r2SCAN+rVV10 predicts that the (001) surface of Ge5P12Se5 (space group P21/m) has a valence band maximum below the vacuum level of 5.54 eV.
DFT (r2SCAN) gives K2TiTaS4 (space group P6_3/mmc, #194) (remark: the magnetic order is undecided) a largest atomic magnetic moment of 0.75 μB, a spontaneous magnetization of 0.00 T, an abs(P(E_F)) of 0.00 % and an energy by which FM order is favored over the best competing order of 0.0 meV per magnetic atom.
PET-MAD-S 1.6 (machine-learned potential) predicts that HfZrGe2 (space group R-3m) (remark: without LO-TO splitting) has a highest Γ-point phonon frequency of 239 cm-1.
r2SCAN+rVV10 predicts that AgAl2Te3I (space group Cm, #8) has an effective mass of electrons of 0.39 m_0.
DFT (r2SCAN) predicts that YPtGa4 (space group P-1, #2) has a formation energy from the elements of -0.62 eV per atom.
DFT (r2SCAN) gives LaRuIrB2 (space group I-4m2, #119) a calculated energy gap of 0.00 eV.
r2SCAN+rVV10 gives Fe substituting for Ge (FeGe) in Ni2Ge (space group P6_3/mmc, #194) (1 of 12 replaced) (remark: doubtful: it includes the strain energy of another functional's geometry) a substitutional energy of 0.97 eV.
DFT (r2SCAN) gives Cs2SeI6 (space group Fm-3m, #225) (remark: without LO-TO splitting) a highest Γ-point phonon frequency of 175 cm-1.
B3PW91 gives SnS2 (space group P4_2/nmc, #137) a calculated energy gap of 2.06 eV. When SnS2 (P-3m1) is measured, the band gap is 2.14 eV (300 K, optical absorption).
r2SCAN+U gives Ba3Fe2WO9 (space group P-3m1) (at 600 K) a cubic anharmonic force as a percentage of the harmonic force at classical thermal displacements of 22, a percentage share of four-phonon interactions in the scattering of heat-conducting phonons of 12 and a wave-like tunneling share of κ_L in percent of 26.
r2SCAN+rVV10 predicts that GaGeTe3 (space group Cmc2_1, #36) has a shortest Ga–Te distance of 2.60 Å and a shortest Ge–Te distance of 2.83 Å.
r2SCAN+SOC predicts that PrPdP (space group P6_3/mmc, #194) (remark: The undoped crystal's own electrons and holes change the coefficient by 10 μV/K or more up to 10²¹ per cm³ at 300 K, up to 10²¹ at 600 K and up to 10²¹ at 900 K, and the second set's often at heavier doping and lower temperature too. Those values, of which some even have their sign reversed, hang on the overlap, and on giving electrons and holes the same relaxation time. r2SCAN can close a real gap. In the DFT code and without spin-orbit coupling, HSE06 gives these bands no gap) has a thermopower S (undoped, T = 300 K) of -4 uV/K, a thermopower S (undoped, T = 600 K) of -10 uV/K and a thermopower S (undoped, T = 900 K) of -14 uV/K.
DFT (r2SCAN) gives Nb5Ru10AlB4 (space group P4/m, #83) an imaginary part of the interband dielectric function at 3 eV of 30 and an imaginary part of the interband dielectric function at 5 eV of 15.
DFT (r2SCAN) gives RhRuTaO6 (space group P4_2nm, #102) an electric field gradient (EFG) V_zz at rhodium nuclei of -4.80 ×10²¹ V/m², a Rh-site field-gradient asymmetry parameter of 0.17, an electric field gradient (EFG) V_zz at ruthenium nuclei of 13.0 ×10²¹ V/m², a Ru-site field-gradient asymmetry parameter of 0.21, a modulus of the ruthenium nuclear quadrupole coupling e²Qq/h of 144 MHz and a highest Ru NQR frequency of 42.9 MHz.
r2SCAN+SOC gives electrons in the conduction band of antifluorite Mg2Sn (space group Fm-3m, #225) (remark: The undoped crystal's own electrons and holes change the coefficient by 10 μV/K or more up to 10¹⁹ per cm³ at 300 K, up to 10²⁰ at 600 K and up to 10²⁰ at 900 K, and the second set's often at heavier doping and lower temperature too. Those values hang on the gap, and on giving electrons and holes the same relaxation time. r2SCAN usually makes a gap too narrow. HSE06 gives these bands a gap of 0.03 eV) a Seebeck coefficient S at T = 600 K and doping concentration 1e+18 cm⁻³ of -52 uV/K, a Seebeck coefficient S at T = 600 K and doping concentration 1e+19 cm⁻³ of -93 uV/K, a Seebeck coefficient S at T = 600 K and doping concentration 1e+20 cm⁻³ of -173 uV/K and a Seebeck coefficient S at T = 600 K and doping concentration 1e+21 cm⁻³ of -82 uV/K.
DFT (r2SCAN) gives Ba3SiO5 (space group I4/mcm, #140) an in-plane (ab) electron effective mass of 5.9 m_0 and an electron effective mass along [001] of 0.76 m_0.